Computed values

Nb2TaCN2 in #187 by PBEsol → bulk modulus 326 GPa
fluorite CdF2 in Fm-3m, at 5 GPa by PBEsol → bulk modulus 134 GPa; vs experiment: CdF2 (Fm-3m) at ambient pressure: bulk modulus = 105.4 GPa (adiabatic)
C in #227, at 8 GPa by PBEsol → bulk modulus 480 GPa; vs experiment: C (diamond, Fd-3m) at ambient pressure: bulk modulus = 435 GPa
NbPdP in Pnma by r2SCAN → bulk modulus 194 GPa
ZrPSe in #129 by r²SCAN+rVV10 → bulk modulus 55 GPa
Al3Zr4 in #191 by PBE → bulk modulus 108 GPa
defect chalcopyrite Ga2CdSe4 by PBEsol → bulk modulus 36 GPa; vs experiment: bulk modulus = 41.5 GPa (experimental value quoted from Grzechnik et al.)
wurtzite CdTe by LDA → bulk modulus 46 GPa; vs experiment: CdTe (zincblende, F-43m): bulk modulus = 42.4 GPa